First-principles data

MgMo₂O₆ (P2₁/c, #14)
functional: HSE
formation energy: -2.06 eV per atom

Ga3AlPBi3 (Amm2)
functional: rSCAN
remark: doubtful: it includes the strain energy of another functional's geometry
formation energy: -0.03 eV per atom

SrCu₂As₂ (I4/mmm, #139)
functional: r²SCAN
formation energy: -0.60 eV per atom

Sr2PdPtGe6 (Amm2)
functional: r²SCAN
formation energy: -0.61 eV per atom

YCuGa₃ (I-4m2, #119)
functional: r²SCAN
formation energy: -0.53 eV per atom

Ba₆Sr₂Ir (Immm, #71)
functional: r²SCAN
formation energy: -0.15 eV per atom

RbPu2Br6 (P-31m)
functional: r2SCAN+U
formation energy: -2.01 eV per atom

NH₄CoBr₃ (P-1, #2)
functional: r2SCAN+U+rVV10
formation energy: -0.62 eV per atom

C2H4O2N2 (P21/c)
functional: r2SCAN+rVV10
formation energy: -0.46 eV per atom
measured: formation enthalpy -331 kJ/mol (from enthalpy of combustion)

C₁₃H₁₀BrNO (P-1, #2)
functional: r2SCAN+rVV10
formation energy: -0.08 eV per atom

Sr6Ca2CoFe7O24 (Cmm2)
functional: r2SCAN+U
formation energy: -2.18 eV per atom

Sc3PtGa5 (P-62m)
functional: LDA
formation energy: -0.86 eV per atom

GaAlPN (Pmm2, #25)
functional: LDA
formation energy: -0.59 eV per atom

Ba3CaRh2O9 (P-3m1)
functional: r²SCAN
formation energy: -2.13 eV per atom

In₃N₂P (Cmc2₁, #36)
functional: SCAN+rVV10
remark: doubtful: it includes the strain energy of another functional's geometry
formation energy: -0.13 eV per atom

Rb2Np(PO4)2 (P-3)
functional: r2SCAN+U
formation energy: -2.85 eV per atom